Computed values

When Ta3W2Ru3 (Imm2) is calculated with PET-OMat-S (machine-learned potential), the volume is 16.1 Å³ per atom.
When C8H7CuIN3 (P-1) is calculated with r2SCAN+rVV10, the volume is 11.1 Å³ per atom. Measurements on C8H7CuIN3 (P-1) find a volume of 11.83 Å³/atom (298 K, diffraction).
We ran DFT-LDA on Na$_3$TeF (Pm-3m, #221) (biaxially strained by -0.8% in the (001) plane) and found that its volume is 18.8 Å³ per atom.
We ran r2SCAN meta-GGA on GdPdBi (F-43m, #216) and found that its volume is 25.4 Å³ per atom.
When Ba$_{24}$HgHf$_5$O$_{36}$ (P-3, #147) is calculated with r2SCAN0, the volume is 18.1 Å³ per atom.
When Ti2Ru3Al (P4/mmm) is calculated with r2SCAN meta-GGA, the volume is 14.1 Å³ per atom.
When UB2 (P6/mmm) is calculated with r2SCAN meta-GGA, the volume is 11.1 Å³ per atom. As measured, it has a volume of 11.28 Å³/atom (diffraction).
We ran r2SCAN meta-GGA on LiCo4As12 (Im-3) and found that its volume is 16.5 Å³ per atom.
When CSi$_5$ (C222, #21) (biaxially strained by +1.5% in the (010) plane) is calculated with MS0, the volume is 16.7 Å³ per atom.
We ran WC on tetragonal TlInTe$_2$ (I4/mcm, #140) (at 4.5 GPa) and found that its volume is 27.7 Å³ per atom. When TlInTe2 (I4/mcm) at ambient pressure is measured, the volume is 32.28 Å³/atom (diffraction).
We ran AM05 on BeSiBiSb (Cc, #9) and found that its volume is 25.7 Å³ per atom.
We ran r2SCAN meta-GGA on SrMg$_5$Sn$_2$ (Immm, #71) and found that its volume is 26.4 Å³ per atom.
When Rh3Ir (I4/mmm) is calculated with PET-MAD-S 1.6 (machine-learned potential), the volume is 13.8 Å³ per atom.
We ran PET-OMAD-S (machine-learned potential) on Hg$_3$ZnSe$_2$Te$_2$ (Amm2, #38) and found that its volume is 29.9 Å³ per atom.
When uzonite (As$_4$S$_5$) is calculated with r2SCAN+rVV10, the volume is 25.2 Å³ per atom. Experiment gives As4S5 (P21/m) a volume of 25.16 Å³/atom (diffraction).
When Tl$_3$Cu$_2$Br$_2$Cl$_5$ (I4/mmm, #139) is calculated with r2SCAN+rVV10, the volume is 24.7 Å³ per atom.
When CoNiSi (Pnma) (at 15 GPa) is calculated with GFN1-xTB (tight binding) (remark: doubtful: it relaxed to a cell whose proportions differ from the given one's by over 8%), the volume is 10.5 Å³ per atom.
When NdRuSi$_3$ (I4mm, #107) is calculated with PBEsol+U (remark: doubtful: the cell isn't fully relaxed), the volume is 17.5 Å³ per atom.
When BaBe$_2$(BO$_3$)F$_3$ (P6$_3$, #173) is calculated with r2SCAN meta-GGA, the volume is 11.8 Å³ per atom. Experiment gives it a volume of 11.75 Å³/atom (153 K, diffraction).
We ran r2SCAN meta-GGA on FeZn3 (I4/mmm) (remark: doubtful) and found that its volume is 13.1 Å³ per atom.
When LaRuNi (Imma, #74) is calculated with DFT (PBEsol), the volume is 17.0 Å³ per atom.
We ran rev-vdW-DF2 on Ce3Pd3Bi4 (I-43d) and found that its volume is 24.9 Å³ per atom.
We ran r2SCAN meta-GGA on a randomly mixed alloy of Ti$_2$In$_{0.75}$Al$_{0.25}$N (P6$_3$/mmc, #194) and found that its volume is 14.0 Å³ per atom.
When MgFeIrO$_6$ (P-31c, #163) is calculated with r2SCAN+U, the volume is 10.3 Å³ per atom.
We ran r2SCAN meta-GGA on Ni6Si2P (P-62m) and found that its volume is 10.9 Å³ per atom.
We ran r2SCAN+rVV10 on Ag$_6$BiBr$_{12}$ (R-3, #148) and found that its volume is 32.6 Å³ per atom.
When RbKHgZnAs$_2$ (P3m1, #156) is calculated with r2SCAN+rVV10, the volume is 28.7 Å³ per atom.
We ran BLYP+D3(BJ) on Al2O3 (R3m) and found that its volume is 9.2 Å³ per atom. In the lab, Al2O3 (R-3c) shows a volume of 8.50 Å³/atom (diffraction).
When FeAgZn$_2$ (R-3m, #166) is calculated with r2SCAN meta-GGA, the volume is 14.3 Å³ per atom.
When Mg$_{11}$In$_9$Ga$_4$ (Cmmm, #65) is calculated with r2SCAN meta-GGA, the volume is 21.7 Å³ per atom.
We ran r2SCAN meta-GGA on Li$_3$Mg$_{24}$Zn$_8$Al$_3$HfO$_{40}$ (P3, #143) and found that its volume is 9.4 Å³ per atom.
When Pd$_2$InF$_8$ (C2/m, #12) (+1% strain applied along the [010] axis) is calculated with PET-MAD-S 1.6 (machine-learned potential), the volume is 13.6 Å³ per atom.